At the r²SCAN+rVV10 level, P-4m2 Ga2AsP(001) [zincblende (100)] on I4/mmm Sr4As2O(001) shows a shortest distance across of 2.45 Å.
According to r²SCAN+rVV10, CsZnAuS2 (Cmme) has a distance to the next valence band of 0.59 eV.
According to r²SCAN with HSE06 band edges, a native fluorine interstitial (Fᵢ) in KLYF (P2₁/c) has a transition level above valence band (+1/0) of 0.78 eV, a transition level below conduction band (+1/0) of 8.78 eV, a transition level above valence band (0/-1) of 2.30 eV and a transition level below conduction band (0/-1) of 7.26 eV.
According to PBEsol, Ag₂SiSeTe₂ (Cmc2₁) has a lowest optical phonon at the zone centre (negative if imaginary) of 22.89 cm⁻¹, a mean lattice thermal conductivity at 300 K of 0.660 W/(m K) and a mean lattice thermal conductivity at 300 K with a single isotope of each element of 0.667 W/(m K).
At the PBEsol level, MgReS4 (Cmmm) shows a volume of 20 Å³/atom.
At the r²SCAN level, Y₄Ru₃Zn (P4/mmm) shows a plasma energy (a) of 4.0 eV and a plasma energy (c) of 5.1 eV.
At the PET-OMat-S (machine-learned potential) level, Ba₂LaTaO₆ (Fm3̄m) shows a lowest optical phonon at the zone centre (negative if imaginary) of -126.5 cm⁻¹.
At the r²SCAN level, Ti₂Cr₄Si₅ (Ibam) shows a mean Bader charge (Ti) of 1.33 e, a mean Bader charge (Cr) of 0.39 e and a mean Bader charge (Si) of -0.85 e.
According to r²SCAN, ScHfNi₂Al₄ (Amm2) has a colour CIELAB (L*) of 78, a colour CIELAB (a*) of 0.00, a colour CIELAB (b*) of 6 and a colour CIELAB (C*) of 6.
According to r²SCAN with HSE06 band edges, a native magnesium interstitial (Mgᵢ) in magnesium sulfide (R3m) (remark: further charges may be stable) has a unpaired electrons (charge +2) of 0.00, a unpaired electrons (charge +1) of 1 and a unpaired electrons (charge 0) of 0.00.
At the r²SCAN level, PaSnN (P4/nmm) shows a mean Bader basin volume (Pa) of 19.6 Å³, a mean Bader basin volume (Sn) of 28.9 Å³ and a mean Bader basin volume (N) of 12.5 Å³.
According to r²SCAN, ScTaIr6 (P4/mmm) has a nearest neighbours (Ir–Ir) of 2.73 Å, a nearest neighbours (Ta–Ir) of 2.73 Å and a nearest neighbours (Sc–Ir) of 2.77 Å.
According to r²SCAN, La4Sn2O (I4/mmm) has a net spin moment (with spin-orbit coupling) of 1.55 μB per formula unit.
According to r²SCAN+D3(BJ), InGaSeTe (R3m) has a theoretical smallest direct gap of 0.370 eV.
At the r²SCAN level, ScAu₄Si₂ (Cmmm) shows an elastic constant (C11) of 152 GPa, an elastic constant (C12) of 126 GPa, an elastic constant (C13) of 91.2 GPa, an elastic constant (C22) of 178 GPa, an elastic constant (C23) of 127 GPa and an elastic constant (C33) of 159 GPa.
According to r²SCAN, Si3As4 (P-43m) has a gap slope with pressure of -36.4 meV/GPa, a theoretical gap slope with log volume of 2.40 eV, a theoretical least direct gap slope with log volume of 1.69 eV and a hydrostatic bulk modulus of 65.9 GPa.
According to PET-MAD-S 1.6 (machine-learned potential), B2PAs (P-4m2) (at 12 GPa) has a mean lattice thermal conductivity at 300 K of 508.6 W/(m K), a lattice thermal conductivity across the c axis at 300 K of 548.9 W/(m K), a lattice thermal conductivity along the c axis at 300 K of 427.8 W/(m K) and a mean lattice thermal conductivity at 300 K with a single isotope of each element of 551.9 W/(m K).
When Zr2CS (P63/mmc) is measured, the resistivity is 176 μΩ cm (211 MAX phase, hexagonal, ceramic, 99.2% dense, 293.15 K, four-probe). According to r²SCAN, Zr2CS MAX phase (P63/mmc) has a resistivity at 300 K (a) of 13 μΩ cm and a resistivity at 300 K (c) of 27 μΩ cm.
At the r²SCAN+rVV10 level, Y4ZrSb5 (I4/mmm) shows a states at Fermi level with spin-orbit coupling of 0.26 per eV per atom.
At the r²SCAN level, TaRh₆In₅ (Cmmm) shows a magnetic moment of 0.0 μB/atom.
At the r²SCAN+U level, CsNiAsO4 (R-3) shows a formation energy of -1.7 eV/atom.
At the BEEF-vdW level, In₄AuAs₅ (Imm2) shows a formation energy of -0.1 eV/atom.
According to rev-vdW-DF2, PtZrSe₃Te (P3m1) has a formation energy of -0.8 eV/atom.
At the r²SCAN level, CaPd2In5 (Immm) shows a resistivity times mean free path along worst axis of 21.6 ×10⁻¹⁶ Ω m².
According to PBEsol, AgCu₂SbTe₄ (I4̄2m) ((110) in-plane biaxial strain of +1.5%) has a lowest optical phonon at the zone centre (negative if imaginary) of 40.94 cm⁻¹.
At the r²SCAN level, CoSbS₂ (R3̄m) shows a bulk modulus of 95 GPa.
At the HSE06 level, KCe(SO₄)₂ (P1̄) shows a theoretical band gap of 4.8 eV.
According to r²SCAN + SOC, ZrCo₂Ga₃ (P6/mmm) has an orbital moments (spins along b, Co) of 0.042 μB and an orbital moments (spins along [210], Co) of 0.046 μB.
At the r²SCAN level, La2Pt3Zn6 (P-62m) shows a field gradient's asymmetry (La) of 0.00.
According to r²SCAN, Zr3Ni2In3 (P-62m) has a resistivity times mean free path along worst axis of 28.3 ×10⁻¹⁶ Ω m².
According to r²SCAN, CaNi₂SiAs (I4mm) has an electrons per atom (filled shells, As 4p) of 4.1 and a band centre from the Fermi level (filled shells, As 4p) of -4.17 eV.
At the r²SCAN+rVV10 level, melt-quenched amorphous Al₀.₅₄Si₀.₄₆O₀.₇₁N₀.₆₈ (remark: a learned potential made the glass; this method failed its lab check; its conductivities tend to be low) shows a Allen-Feldman thermal conductivity (100 K) of 0.502 W/(m K), a Allen-Feldman thermal conductivity (150 K) of 0.794 W/(m K), a Allen-Feldman thermal conductivity (200 K) of 1.02 W/(m K), a Allen-Feldman thermal conductivity (250 K) of 1.18 W/(m K), a Allen-Feldman thermal conductivity (400 K) of 1.46 W/(m K) and a Allen-Feldman thermal conductivity (500 K) of 1.56 W/(m K).